GaCsSbH (P3m1, no. 156) / hybrid DFT (HSE06) / calculated band gap 1.35 eV
Pt6RuNi5 (Immm, no. 71) / DFT (r2SCAN) / spontaneous magnetization 0.58 T / spin polarization at the Fermi level -37 %
NiPt2Ti (I4/mmm, no. 139) / BEEF-vdW / cell volume per atom 14.4 A^3/atom
VPrOSe2 (C2/m, no. 12), under biaxial strain of -0.5% in the (001) plane / hybrid DFT (HSE06) / maximum spin magnetic moment on a single atom 1.914 μB
Zr6CoZn5 (Immm) / DFT (r2SCAN) / zirconium 4d occupation number per atom 3.5 / mean energy of the filled zirconium 4d states measured from the Fermi level -1.64 eV / cobalt 3d occupation number per atom 7.7 / mean energy of the filled cobalt 3d states measured from the Fermi level -2.32 eV / zinc 3d occupation number per atom 9.9 / mean energy of the filled zinc 3d states measured from the Fermi level -7.18 eV
C8H10N4Se2 (C2/c, no. 15) / r²SCAN+rVV10 / distance between the nearest carbon and hydrogen atoms 1.08 angstrom / distance between the nearest carbon and nitrogen atoms 1.33 angstrom / distance between the nearest carbon and selenium atoms 1.88 angstrom
copper oxychloride (P2_1/m, no. 11), 300 K / r²SCAN+rVV10 / lattice component of thermal conductivity (κl) 4.5 W m⁻¹ K⁻¹ / isotope-pure lattice thermal conductivity (LTC) 4.6 W m⁻¹ K⁻¹ / lattice thermal conductivity at a grain size of 100 nm 3.5 W m⁻¹ K⁻¹ / thermal diffusivity α (lattice only) 1.9 mm²/s / CV 2.43 MJ/(m³ K)
K3GaV2O8 (P-3m1), (0001) surface / r²SCAN+rVV10 (remark: about 0.5 eV more on a face of like energy; the crystal distorts in a learned potential) / surface electron affinity (semilocal DFT) 2.49 eV / surface semilocal IP 6.26 eV
Al4CaSrO8 (Imm2, no. 44), 300 K / DFT (r2SCAN) / phonon thermal conductivity in the a direction inside one 100 nm grain 2.8 W m⁻¹ K⁻¹ / intragranular κ_lat along the b axis (grain size 100 nm) 2.8 W m⁻¹ K⁻¹ / intragrain lattice thermal conductivity along c for a grain size of 100 nm 2.7 W m⁻¹ K⁻¹
Nb2BAs (P63/mmc) / DFT (r2SCAN) / colour parameter L* 73 / CIELAB a* (+ red, − green) 3 / b* value -1 / chroma (C*ab) 3
La4SbP2Se (P2/m, no. 10) / r²SCAN+rVV10 / calculated band gap 0.00 eV
Ir2SrO6 (P-31m, no. 162) / hybrid DFT (HSE06) / calculated smallest direct band-gap energy Eg,dir 1.37 eV
CdCu2SiTeS3 (Cm, no. 8) / DFT (r2SCAN) / position of the strongest Raman peak 322 cm-1 / integrated intensity of the strongest Raman line as a percentage of the total 32 / Raman scattering efficiency S of the strongest mode 3200 ×10⁻⁹ per cm per sr / total Raman scattering efficiency 9900 ×10⁻⁹ per cm per sr / average ion-clamped dielectric constant 7.74
D022 Pd3V, (116) facet / DFT (r2SCAN) / vacuum work function 4.46 eV
WIn2TlF8 (C2/m, no. 12) / r²SCAN+U / distance to the convex hull 184 meV atom⁻¹ / mass density 5.92 g/cm3
Bi6IrNi (C2/m, no. 12) / r²SCAN+rVV10 / Bader partial charge averaged over Ni sites -0.23 e / Bader partial charge averaged over Ir sites -0.82 e / Bader partial charge averaged over Bi sites 0.18 e
Heusler AlTiCo2 / DFT (r2SCAN) / site-resolved spin magnetic moment of Co 1.11 μB [measured: ordered moment 0.35 μB (for Co)]
AuNiHf (I4mm, no. 107) / PBEsol with spin–orbit coupling / electron-phonon resistivity at 300 K 14.0 μΩ-cm
WFe4Sr5O15 (C2/m, no. 12) / r²SCAN+U / elastic constant C46 -14.3 GPa
hexagonal vanadium disilicide, Ru as a dilute alloying solute / DFT (r2SCAN) (remark: it replaces V) / solution enthalpy at the solid solubility limit 0.36 eV / solute misfit volume -0.4 Å³ per solute atom
BaSb2B4O12 (C2/c, no. 15) / hybrid DFT (HSE06) / calculated smallest direct band-gap energy Eg,dir 5.69 eV / calculated band gap in the presence of spin-orbit coupling 5.49 eV / calculated spin-orbit-corrected direct band-gap energy 5.69 eV
Mn2WGe (P4/mmm, no. 123), under biaxial strain of +0.75% in the (001) plane / SCAN / cell volume per atom 12.4 A^3/atom
AgYBaTe2Se (Cmcm, no. 63) / r²SCAN+rVV10 / calculated band gap 1.14 eV
Ag7Zn5Sn (Imm2) / DFT (r2SCAN) / calculated band gap in the presence of spin-orbit coupling 0.00 eV